hexagonal LaAu3(CN)6·3H2O in P6_3/mcm, #193 by r2SCAN+rVV10 -> average net Bader charge per La atom 2.36 e, average net Bader charge per Au atom 0.34 e, average net Bader charge per C atom 0.91 e, average net Bader charge per O atom -1.25 e, average net Bader charge per N atom -1.48 e, average net Bader charge per H atom 0.63 e
CaCoCu2 in R3m by PBEsol -> average DOS within approximately ±0.2 eV of the Fermi level 0.893 states/eV per atom, average Fermi velocity 2.486 10⁵ m/s, electron spin polarization in an energy window around EF -55.22 %, Voigt–Reuss–Hill shear modulus 35.38 GPa, VRH Young's modulus 91.18 GPa, elastic stiffness constant C11 192.3 GPa
amorphous Al0.61Ba0.34Si0.05O0.56N0.53 by r2SCAN+rVV10 (remark: a learned potential made the glass) -> gravimetric density 4.136 g/cm³, E-modulus 84.533 GPa, average cation coordination number 4.916, mean nearest-neighbour bond distance 2.304 Å, formation energy -2.176 eV/atom
hexagonal GaSiSr in P-6m2, #187 by r2SCAN -> intrinsic resistivity at 300 K 210 μΩ cm
body-centered cubic tungsten by OFR2 -> V/N 16 Å³ per atom [lab value: volume 15.85 Å³/atom (diffraction)]
tetragonal Al6HfMo in P4/mmm, #123 by r2SCAN -> interband imaginary permittivity ε″ at 3 eV 26, interband imaginary permittivity ε″ at 5 eV 15
monoclinic SbTe26Tm16 in C2, #5 by r2SCAN+rVV10 -> enthalpy of formation -1.5 eV/atom
Y5Ge2B8 in P4/mbm by r2SCAN -> electronic DOS at the Fermi energy 0.28 per eV per atom
monoclinic AmBa2CaO6 in P2_1/c, #14 by r2SCAN -> O 2p orbital occupancy per atom 4.9, O 2p-band center vs. VBM (occupied states) -2.23 eV
monoclinic Cr2K2S6Sn in C2/m, #12 by r2SCAN shifted to the HSE06 gap -> RI (long-wavelength limit) 2.44, electronic part of the relative permittivity (εel) 5.96, real part of the complex refractive index at 589 nm 2.66, optical anisotropy Δn in the long-wavelength limit 0.292, birefringence Δn at 589 nm 0.431, Abbe number Vd 6.9
2H-silicon carbide in P6_3mc, #186 by r2SCAN -> static dielectric constant ε0 10 [lab value: SiC (4H, P63mc): static permittivity 10 (298 K, undoped)]
anorpiment (As2S3) in P-1, electrons by r2SCAN+SOC -> maximum S²σ/τ at 300 K 12 ×10¹⁰ W/(m K² s), maximum S²σ/τ at 600 K 19 ×10¹⁰ W/(m K² s), maximum S²σ/τ at 900 K 22 ×10¹⁰ W/(m K² s)
tetragonal ordered CoGa0.5Al0.5 in P4/mmm, #123 by r2SCAN -> shear modulus of elasticity 116 GPa, E-modulus 285 GPa, Poisson's ratio σ 0.23, volumetric mass density 7.73 g/cm³, B 175 GPa, universal anisotropy index A^U 0.38
tetragonal CaGaN in P4/nmm, #129 by r2SCAN -> magnetic moment per atom 0.0 Bohr magnetons per atom
LaAu in R-3m by HSE06 (remark: doubtful: it includes the strain energy of another functional's geometry) -> enthalpy of formation -0.7 eV/atom
monoclinic BrMnSe2 in C2/m, #12 by HSE06 -> calculated bandgap energy 0.0 eV
CaMgGa4 in Immm by r2SCAN -> ε1 at 633 nm 6.3, Im(ε) at 633 nm 46
hexagonal GaIrLa in P6_3/mmc, #194 by r2SCAN -> CIE L* 77, redness (a*) -3, b* -1, C* 3
orthorhombic AlScY2 in Imm2, #44 by r2SCAN -> mean Bader atomic volume of yttrium 21.6 Å^3, mean Bader atomic volume of scandium 20.1 Å^3, mean Bader atomic volume of aluminum 37.5 Å^3
InAlSb2 in P-4m2, Dy on In's site, in the growth that favours it most by r2SCAN+rVV10 with HSE06 band edges -> defect formation energy ΔHD,q (q = 0, EF = EV) 1.88 eV, defect formation energy ΔHD,q (q = -1, EF = EV) 3.49 eV, defect formation energy ΔHD,q (q = -2, EF = EV) 5.29 eV
GeNbF6 in Fm-3m by r2SCAN (remark: doubtful: the average over energy may be far from the value at the Fermi level itself, and can even change the other way) -> average DOS within approximately ±0.2 eV of the Fermi level 1.809 states/eV per atom
triclinic As2Ba2CuO8 in P-1, #2 by r2SCAN+U -> Cu NQCC (absolute value) 42.8 MHz, frequency of the uppermost Cu NQR line 21.4 MHz, arsenic electric field gradient (Vzz) -6.55 ×10²¹ V/m², arsenic electric field gradient (EFG) asymmetry parameter 0.57, As NQCC (absolute value) 49.2 MHz, frequency of the uppermost As NQR line 25.9 MHz
SrAgP in P63/mmc, (10-12) surface, ending in AgP over 2 Sr, from the bulk band edges by r2SCAN -> surface ionization potential 3.0 eV
rhombohedral BiLi2NbO6(2-1-16) surface in R3, #146 by r2SCAN (remark: may be polar) -> surface energy γ 1.0 J/m^2